According to r2SCAN, La2Ru2Sn (space group C2/c) (remark: metallic, and in good metals electrons carry most of the heat) has a K/μ of 3.27, a longitudinal acoustic velocity of 3.87 km/s, a transverse sound velocity of 1.80 km/s, an average sound velocity of 2.03 km/s, a characteristic Debye temperature Θ of 210 K and a minimum lattice thermal conductivity of 0.50 W/(m·K). At the r2SCAN level, Zr6Zn5Sn (space group Immm) shows an E_f of -0.33 eV per atom. According to r2SCAN, Sc2NiS (space group Cmcm) has a shear modulus of 48.1 GPa, a Young modulus of 125 GPa, a Poisson's ratio (μ) of 0.30, a D_calc of 4.37 g/cc, a bulk modulus B of 104 GPa and a universal anisotropy index (5G_V/G_R + K_V/K_R − 6) of 0.64. According to r²SCAN+rVV10, CoS2 (space group Pnnm) has a net magnetic moment μ of 0.33 μB/atom. When CoS2 (Pa-3) is measured, the saturation moment per atom is 0.2933 μB (single crystal, 4.2 K, magnetization).